First-principles data

Pt8Sn (I4/mmm) (-0.8% biaxial strain in the (110) plane) was studied in PET-OMat-S (machine-learned potential), where its energy relative to the unstrained cell equals 0.631 meV/atom and its mean in-plane stress, positive in tension equals -0.862 GPa.
Within r²SCAN+rVV10, triclinic C24H34Cl2N4NiO4P2S4 (P-1) is found to have a formation energy of -0.25 eV/atom.
Within r2SCAN, monoclinic Ca3Zn2Al4 (C2/m) is found to have a mean Bader charge (Ca) of 1.32 e, a mean Bader charge (Zn) of -1.16 e and a mean Bader charge (Al) of -0.41 e.
tetragonal ZrCuGeAs (P4/nmm) was studied in r²SCAN+SOC (remark: The undoped crystal's own electrons and holes change the coefficient by 10 μV/K or more up to 10²¹ per cm³ at 300 K, up to 10²¹ at 600 K and up to 10²¹ at 900 K, and the second set's often at heavier doping and lower temperature too. Those values, of which some even have their sign reversed, hang on the overlap, and on giving electrons and holes the same relaxation time. r2SCAN can close a real gap), where its undoped conductivity over relaxation time (300 K) equals 190 ×10¹⁸ per Ω m s, its undoped conductivity over relaxation time (600 K) equals 190 ×10¹⁸ per Ω m s and its undoped conductivity over relaxation time (900 K) equals 190 ×10¹⁸ per Ω m s.
S-site P in trigonal SrCuZnGaS4 (P3_1) was studied in the study of a defect (r²SCAN, against HSE06's band edges), where its defect's formation energy in mid-gap, under the growth that favours it equals 1.14 eV.
Within MN15-L, orthorhombic Sr2MgAs2 (Cmc2_1) is found to have a theoretical band gap of 1.46 eV.
monoclinic Ag3VS4 (C2/c) was studied in r²SCAN shifted to the HSE06 gap, where its theoretical onset above band gap equals 0.44 eV, its onset of direct absorption at 10 per μm equals 1.87 eV, its direct absorption at 589 nm equals 19 per μm and its efficiency of an ideal solar cell 0.5 μm thick by direct absorption equals 20.2 %.
trigonal ZnGeTeO6 (P312) was studied in r2SCAN, where its highest phonon frequency equals 746 cm-1, its highest longitudinal phonon frequency at gamma equals 746 cm-1, its mean phonon frequency equals 408 cm-1, its Debye temperature of the mean phonon frequency equals 783 K, its widest phonon gap equals 7 cm-1 and its zero point energy equals 75.9 meV/atom.
Within r2SCAN, melt-quenched amorphous copper-zirconium (58.6 at.% Cu and 41.4 at.% Zr) (remark: a learned potential made the glass) is found to have a harmonic heat capacity (100 K) of 0.228 J/(g K), a harmonic heat capacity (150 K) of 0.277 J/(g K), a harmonic heat capacity (200 K) of 0.299 J/(g K), a harmonic heat capacity (250 K) of 0.311 J/(g K), a harmonic heat capacity (300 K) of 0.317 J/(g K) and a harmonic heat capacity (400 K) of 0.324 J/(g K).
In the lab, CeVO4 (I41/a) shows a = 5.165, c = 11.848 Å (X-ray diffraction). In the lab, CeVO4 (kusuite, tetragonal, I41/amd) shows a density of 4.76 g/cm³. CeVO4 (I41/a) was studied in PBEsol, where its density equals 5.677 g/cm³, its mean distance to the nearest neighbour equals 1.851 Å, its lattice constant a equals 5.113 Å, its lattice constant c equals 11.41 Å and its mean distance from the V site to its 4 nearest neighbours equals 1.741 Å.
Free holes in 2H-molybdenum(IV) selenide was studied in r²SCAN+SOC (remark: The undoped crystal's own electrons and holes change the coefficient by 10 μV/K or more up to 10¹⁸ per cm³ at 900 K, and the second set's often at heavier doping and lower temperature too. Those values hang on the gap, and on giving electrons and holes the same relaxation time. r2SCAN usually makes a gap too narrow. HSE06 gives these bands a gap of 1.37 eV), where its Seebeck coefficient at 900 K (doping 1e+18 per cm³) equals 418 μV/K, its Seebeck coefficient at 900 K (doping 1e+19 per cm³) equals 444 μV/K, its Seebeck coefficient at 900 K (doping 1e+20 per cm³) equals 257 μV/K and its Seebeck coefficient at 900 K (doping 1e+21 per cm³) equals 119 μV/K.
W on Ta's site in amorphous Ta2O5 (mean over sites, Fermi level at the valence band's top, against bcc W and bcc Ta) was studied in r2SCAN (remark: the same calculation in HSE06 failed its lab check; a learned potential made the glass), where its formation energy (charge +1) equals 0.50 eV, its formation energy (charge 0) equals 3.53 eV, its formation energy (charge -1) equals 7.07 eV and its formation energy (charge -2) equals 10.84 eV.